DFT results

Q: What does DFT-r2SCAN give for Pb4HgSe5 (#166)?
A: The calculated direct gap Eg,dir is 0.711 eV.

Task: estimate the HSE06+D3 result for WSTe (#51).
Answer: calculated direct gap Eg,dir 1.507 eV

Q: What does DFT-HSE06 give for wolframite-type gallium tantalate?
A: The calculated direct gap Eg,dir is 5.317 eV and the median optical transition energy E_med is 10.26 eV.

Task: estimate the GW (G0W0@HSE06) result for BaMg2AsSb (#156).
Answer: calculated direct gap Eg,dir 1.993 eV

Q: What does DFT (LDA) give for Si6GeC5 (#157) (+4.5% shear deformation between [1-100] and [0001])?
A: The calculated direct gap Eg,dir is 1.356 eV.

Q: What does GW (G0W0@HSE06) give for GeSi2 (#164) (-0.5% (0001) biaxial strain)?
A: The calculated direct gap Eg,dir is 2.236 eV.

Q: What does HISS give for MgBeSe2 (#8)?
A: The calculated direct gap Eg,dir is 4.320 eV and the hole effective mass mh* harmonically averaged over directions is 0.492 m₀.

Q: What does DFT-HSE06 give for MgZnO2 (P-4m2)?
A: The calculated direct gap Eg,dir is 3.684 eV.
Experiment gives MgZnO2 (alloy, P63mc) a band gap of 4.5 eV (film).

Task: estimate the DFT-PBEsol result for KIrSe2 (#166).
Answer: calculated direct gap Eg,dir 1.052 eV

Q: What does optB88-vdW give for Ga3Al4P6As (#160) (+3.6% (0001) biaxial strain)?
A: The calculated direct gap Eg,dir is 1.139 eV.

Q: What does DFT-HSE06 give for SrPdF6 (#166)?
A: The calculated direct gap Eg,dir is 4.172 eV.

Task: estimate the DFT (LDA) result for Si2H2Cl4 (#14) (under 4 GPa).
Answer: calculated direct gap Eg,dir 4.045 eV

Q: What does DFT-r2SCAN give for Li4CuNBrCl (#44) (-1% (010) biaxial strain)?
A: The calculated direct gap Eg,dir is 1.413 eV.

Task: estimate the DFT-HSE06 result for Pb4Cd2TeSSe4 (C2) (+1.6% biaxial strain in the (100) plane).
Answer: calculated direct gap Eg,dir 1.264 eV

Task: estimate the DFT-HSE06 result for RaAuSeF (P4/nmm).
Answer: calculated direct gap Eg,dir 1.082 eV and hole effective mass mh* harmonically averaged over directions 0.525 m₀

Q: What does DFT-HSE06 give for ordered In0.25Al0.75P0.5Sb0.25As0.25 (#8) (+1% (100) biaxial strain)?
A: The calculated direct gap Eg,dir is 1.528 eV, the hole effective mass mh* harmonically averaged over directions is 0.249 m₀, the energy relative to the unstrained structure is 2.341 meV/atom and the average in-plane stress (tensile positive) is 1.535 GPa.

Q: What does HSE06@PBE give for cesium silver bismuth bromide (#225) (under 4 GPa)?
A: The calculated direct gap Eg,dir is 3.232 eV.
Measurements on Cs2AgBiBr6 (Fm-3m) find a smallest direct gap of 2.5 eV (film, optical absorption).

Q: What does r2SCAN+rVV10 give for ScSb3STe5 (R3m)?
A: The calculated direct gap Eg,dir is 0.552 eV.

Q: What does DFT-HSE06 give for InAlN2 (R-3m)?
A: The calculated direct gap Eg,dir is 3.575 eV.
In experiments on Al0.5In0.5N (alloy, wurtzite, P63mc), the optical gap is 2.56 eV (film, sputtered on sapphire, degenerate n-type 10^20-10^21 cm-3, Burstein-Moss shifted).

Q: What does DFT (LDA) give for C8H5ClN4 (#2)?
A: The calculated direct gap Eg,dir is 2.481 eV.

Task: estimate the DFT-HSE06 result for Pb5MgSe3S3 (#123).
Answer: calculated direct gap Eg,dir 0.826 eV and hole effective mass mh* harmonically averaged over directions 0.167 m₀

Q: What does GLLB-SC give for ordered Hf0.5Zr0.5O2 (#119) (under biaxial strain of +1.5% in the (001) plane, other dimensions fixed)?
A: The calculated direct gap Eg,dir is 7.291 eV.

Q: What does HISS give for SrAgBi (P63mc) (on the lattice of CaAgBi)?
A: The calculated direct gap Eg,dir is 0.601 eV.

Q: What does DD-RSH-CAM give for SrAsH (#11)?
A: The calculated direct gap Eg,dir is 1.640 eV.

Q: What does HSE06+D3 give for GaPSe4 (#112) (under 1.5 GPa)?
A: The calculated direct gap Eg,dir is 2.383 eV.

Q: What does optB88-vdW give for oxygen (#63) (initial symmetry P-1)?
A: The calculated direct gap Eg,dir is 0.985 eV.

Task: estimate the DFT (LDA) result for CsTlCu2Br3Cl (#1) (+2.4% (001) biaxial strain).
Answer: calculated direct gap Eg,dir 2.522 eV

Task: estimate the PBE0 result for AuTlCl4 (#12).
Answer: calculated direct gap Eg,dir 3.242 eV

Q: What does r2SCAN0 give for CdZn3O4 (P-4m2)?
A: The calculated direct gap Eg,dir is 2.773 eV.
Experimentally, CdZn3O4 (alloy, P63mc) has a band gap of 2.46 eV (film, near-band-edge luminescence).

Q: What does DD-PBE0 give for Mg2ZnHgSe4 (Cm) (+2% uniaxial strain along [100])?
A: The calculated direct gap Eg,dir is 1.863 eV.

Q: What does DFT-HSE06 give for ordered Ru2Si1.5Ge1.5 (#21)?
A: The calculated direct gap Eg,dir is 0.845 eV.

Q: What does DFT-r2SCAN give for AlB6P7 (R3)?
A: The calculated direct gap Eg,dir is 2.538 eV.